[r2SCAN meta-GGA] Ca2CuAu3Al4 (P-4m2): permittivity at 633 nm (ε1) = -13, permittivity at 633 nm (ε2) = 13
[r²SCAN+rVV10] NiTe2Se2 (C2/m): field gradient Vzz (Se) = 32.5 ×10²¹ V/m², field gradient's asymmetry (Se) = 0.72
[PBE0] seligmannite PbCuAsS3: volume = 23.5 Å³/atom [measured: volume 22.49 Å³/atom (diffraction)]
[r²SCAN, with independent particles] CuTa4Se8 (F-43m): film's extinction coefficient k at 193 nm = 2.47, film's refractive index n at 193 nm = 2.37, thickness for an optical density of 3 at 193 nm = 42 nm
[r²SCAN+rVV10] CeMgPt (P-62m): density = 8.89 g/cm³, energy above competing phases = -43 meV/atom, cohesive energy = 4.95 eV/atom, states at Fermi level = 1.24 per eV per atom
[r²SCAN+rVV10] Cs2SrCdSb2 (Pmc21): bulk modulus = 23 GPa
[r2SCAN meta-GGA] In3Al2P5 (C2/m), -2.4% biaxial strain in the (001) plane: volume = 18.3 Å³/atom
[r2SCAN meta-GGA] monoclinic LuAM: mean Bader charge (Lu) = 2.23 e, mean Bader charge (Al) = 2.55 e, mean Bader charge (O) = -1.56 e
[r2SCAN meta-GGA] Cu3Al2 (R-3m): field gradient Vzz (Al) = 0.23 ×10²¹ V/m², field gradient's asymmetry (Al) = 0.02, quadrupole coupling size (Al) = 0.810 MHz, highest NQR line (Al) = 0.243 MHz
[r²SCAN+SOC] Sr5CaSe6 (C2/m): valence split off energy = 0.40 eV, valence spin splitting = 0.00 meV, valence spin splitting coefficient α = 0.00 eV Å, conduction spin splitting = 0.00 meV, conduction spin splitting coefficient α = 0.00 eV Å
[r2SCAN meta-GGA] BaSrAu3 (Cmcm): bulk modulus = 47 GPa
[PET-OMat-S (machine-learned potential)] Rb2NiH4 (I4/mmm), (100) surface, 8.8 Å film: surface energy = 0.22 J/m2
[r2SCAN meta-GGA] La2Pd3AuGe4 (P-4m2) (remark: metallic, and in good metals electrons carry most of the heat): bulk over shear modulus = 2.75, longitudinal sound speed = 4.32 km/s, transverse sound speed = 2.14 km/s, mean sound speed = 2.40 km/s, Debye temperature = 264 K, minimum lattice thermal conductivity = 0.65 W/(m K)
[r²SCAN+U shifted to the HSE06 gap] FeAlO3 (R-3): onset of direct absorption at 1 per μm = 3.70 eV, computed onset above band gap = 0.22 eV, onset of direct absorption at 10 per μm = 4.09 eV, direct absorption at 589 nm = 0.00 per μm, efficiency of an ideal solar cell 0.5 μm thick by direct absorption = 0.7 %
[r2SCAN meta-GGA] HfNbGe (Pnma): interband ε2 (3 eV) = 14, interband ε2 (5 eV) = 11
[r²SCAN+rVV10] TlBO3 (R-3c): magnetic moment = 0.00 μB/atom
[r2SCAN meta-GGA] MoRu2Zn (P4/mmm): nearest neighbours (Ru–Zn) = 2.63 Å, nearest neighbours (Mo–Ru) = 2.64 Å
[DFT (PBEsol)] MgY3N, film, in (10-10) orientation,, about 8 Å thick ({211} on the underlying cubic axes): density of states within about 0.2 eV of the Fermi level = 0.979 states/eV per atom
[rev-vdW-DF2] molybdenum(VI) sulfide (Pnma), +2.4% biaxial strain in the (001) plane: hole mass (harmonic mean over directions) = 1.061 m_e, energy relative to the unstrained cell = 4.566 meV/atom, mean in-plane stress, positive in tension = 1.385 GPa
[r²SCAN+SOC] LaSe2 (P4/nmm) (remark: The undoped crystal's own electrons and holes change the coefficient by 10 μV/K or more up to 10²⁰ per cm³ at 300 K, up to 10²¹ at 600 K and up to 10²¹ at 900 K, and the second set's often at heavier doping and lower temperature too. Those values hang on the overlap, and on giving electrons and holes the same relaxation time. r2SCAN can close a real gap): undoped conductivity over relaxation time (a, 300 K) = 730 ×10¹⁸ per Ω m s, undoped conductivity over relaxation time (a, 600 K) = 730 ×10¹⁸ per Ω m s, undoped conductivity over relaxation time (a, 900 K) = 730 ×10¹⁸ per Ω m s
[r2SCAN meta-GGA] Mn2Pt9As (P4/mmm): plasma frequency = 3.86 eV, rms Fermi velocity = 3.62 ×10⁵ m/s, resistivity times mean free path = 13.3 ×10⁻¹⁶ Ω m², lowest plasma frequency = 3.48 eV, highest plasma frequency = 4.03 eV, resistivity times mean free path along best axis = 12.4 ×10⁻¹⁶ Ω m²
[r²SCAN+rVV10] FrLiCu2Cl4 (I222): electron effective mass = 0.59 m_e
[r2SCAN meta-GGA] Sr3Zn2Ga2 (C2/m): plasma frequency = 3.02 eV, rms Fermi velocity = 3.96 ×10⁵ m/s, resistivity times mean free path = 23.2 ×10⁻¹⁶ Ω m², lowest plasma frequency = 1.97 eV, highest plasma frequency = 3.51 eV, resistivity times mean free path along best axis = 16.8 ×10⁻¹⁶ Ω m²
[DFT (PBEsol)] PoGa2S4 (I4/m): static dielectric constant = 13.7
[r²SCAN+SOC] K2RaBr6 (P-1): r2SCAN gap with the coupling = 2.29 eV
[r²SCAN+rVV10] (011) UTe4Br5 surface (P-1), Te termination above Te, Te (out of Te2Br), Te, Te, TeBr (out of Te2Br), TeBr, Te and 2 Br: tensile surface stress averaged over directions = 0.1 N/m
[r²SCAN+U+rVV10] MnAu2I4 (I-42m): electron mass (in the ab plane) = 0.22 m_e, electron mass (along c) = 0.29 m_e
[r2SCAN meta-GGA] Y3AlO6 (Cmc21), (010) surface, ending in 2 O over O, from the bulk band edges: surface ionization energy = 7.21 eV
[HSE06 hybrid DFT] Li2V6O15 (C2/m): computed gap of one spin = 3.71 eV
[Boltzmann equation in r²SCAN] CsGaP2 (P21/c): share of the lattice thermal conductivity that is tunnelling between modes at 300 K by the Boltzmann equation in r2SCAN = 3.64 %, ratio of the best direction's lattice thermal conductivity to the worst's at 300 K by the Boltzmann equation in r2SCAN = 3.84, lattice thermal conductivity in its worst direction at 300 K by the Boltzmann equation in r2SCAN = 0.68 W/(m K), mean width of the phonons, as a share of their frequency, at 300 K by the Boltzmann equation in r2SCAN = 1.36 %, mean lattice thermal conductivity at 300 K by the Boltzmann equation in r2SCAN = 1.89 W/(m K)
[r²SCAN+rVV10] CuMnTe4 (P2/m), (10-1) surface, ending in Te over Mn and, on the other side, ending in Te over Cu: mean surface energy = 0.44 J/m², mean tensile surface stress averaged over directions = 0.2 N/m
[r2SCAN meta-GGA] BaTa2F12 (P1): highest phonon frequency = 720 cm-1, highest longitudinal phonon frequency at gamma = 720 cm-1, mean phonon frequency = 282 cm-1, Debye temperature of the mean phonon frequency = 542 K, widest phonon gap = 70 cm-1, zero point energy = 52.5 meV/atom